DFT results

[HSE06] AgGaO(SO₄) (space group C2/c, monoclinic): computed E_gap = 3.93 eV
[r2SCAN0] Cd6Zn2Se5Te3 (space group P3m1): computed E_gap = 1.80 eV
[HSE06] Dy₂Mo₂O₇ (space group I4₁/a, tetragonal) (remark: 4f levels left out): computed E_gap = 0.93 eV; vs experimental value: Dy2Mo2O7 (Fd-3m): band gap = 0.17 eV (single crystal, 10 K, optical conductivity)
[r2SCANh] PbTiO₃ (space group P2/c, monoclinic): computed E_gap = 3.86 eV